DFT results

r²SCAN run on Sc₂RhCuIn₄ (Amm2) finished: optical reflectivity R at 450 nm = 49 %, optical reflectivity R at 550 nm = 47 %, optical reflectivity R at 633 nm = 52 %, optical reflectivity R at 650 nm = 53 %
r²SCAN+U run on La2CrSbO7 (Imma), at 300 K finished: cubic anharmonic force as a percentage of the harmonic force at classical thermal displacements = 14, % of heat-carrying phonon scattering from 4ph processes = 12, percentage contribution of tunneling to thermal conductivity = 10
SevenNet-0 (machine-learned potential) run on Ca2Cu3Zn (R-3m) finished: cell volume per atom = 18.3 Å³ per atom
SG4 run on W₂IrRh (P4/mmm) finished: average DOS within approximately ±0.2 eV of the Fermi level = 0.452 states/eV per atom, mean magnitude of the group velocity on the Fermi surface = 7.151 10⁵ m/s
r²SCAN run on Fe₂Co₂Ge (R-3m), (0001) facet, outermost layer half a plane of Ge, subsurface Co finished: site-projected magnetic moment of the outermost Co atoms = 1.97 μB, site-projected magnetic moment of the outermost Fe atoms = 2.82 μB
r²SCAN run on B2 ScPt (Pm-3m) (remark: without LO-TO splitting) finished: maximum zone-center phonon frequency (no LO-TO splitting) = 159 1/cm
RPBE run on ScHf₆TaGe₁₆ (C2), (130) facet (remark: on the HfTaGe6 side of (130), next to Hf and Ta) finished: RPBE energy of H₂ fragments coadsorbed on neighboring sites = -0.25 eV
SOGGA run on InScO₃ (R3c) finished: cell volume per atom = 12.1 Å³ per atom
r²SCAN+rVV10 with HSE06 band edges run on Cs3Pr2PmS6 (C2/m), Mn on Pm's site finished: number of unpaired electrons outside 4f shells in charge state +3 = 3, number of unpaired electrons outside 4f shells in charge state +1 = 3, number of unpaired electrons outside 4f shells in charge state 0 = 4, number of unpaired electrons outside 4f shells in charge state -1 = 5
r²SCAN+U run on Ni2MnGeO6 (P-1) finished: net magnetic moment μ = 0.10 Bohr magnetons per atom
r²SCAN run on rock-salt MgS (Fm-3m) finished: cell volume per atom = 17.5 Å³ per atom [lab value: volume = 17.61 Å³/atom (diffraction)]
r²SCAN+U run on Na₂CoTeO₆ (Cc) finished: net magnetic moment μ = 0.00 Bohr magnetons per atom
r²SCAN run on Th4AmO10 (I4/mmm) finished: spin polarization P of the electric current = 100 %
r²SCAN run on NiPt (P4/mmm), on the lattice of RuPt finished: average DOS within approximately ±0.2 eV of the Fermi level = 1.169 states/eV per atom, mean magnitude of the group velocity on the Fermi surface = 3.684 10⁵ m/s, electron spin polarization in an energy window around EF = -68.08 %, largest atomic spin magnetic moment = 1.036 μB [lab value: unstrained Ni0.5Pt0.5 (alloy, Fm-3m): ordered moment = 0.28 μB (for Ni, magnetic diffuse neutron scattering)]
r²SCAN+U shifted to the HSE06 gap run on Rb₈Fe₂O₇ (P2₁/c) finished: index of refraction along b at a wavelength of 589 nm = 1.79, principal refractive index at 589 nm (16° from a) = 1.80, refractive index (589 nm, 45° from c) = 1.82
HSE06 run on matlockite-type SmOCl, mobile holes (h⁺) finished: Seebeck coefficient at 900 K and a carrier concentration of 1e+18 cm⁻³ = 860 uV/K, Seebeck coefficient at 900 K and a carrier concentration of 1e+19 cm⁻³ = 661 uV/K, Seebeck coefficient at 900 K and a carrier concentration of 1e+20 cm⁻³ = 463 uV/K, Seebeck coefficient at 900 K and a carrier concentration of 1e+21 cm⁻³ = 268 uV/K